{"compound": "3C-SiC", "space_group": "F-43m", "system": "+4.5% uniaxial strain parallel to [111]", "method": "DFT-PBEsol", "atomic volume [Å3/atom]": 10.7, "experimental value": "unstrained SiC (F-43m): volume 10.35 Å³/atom (diffraction)"}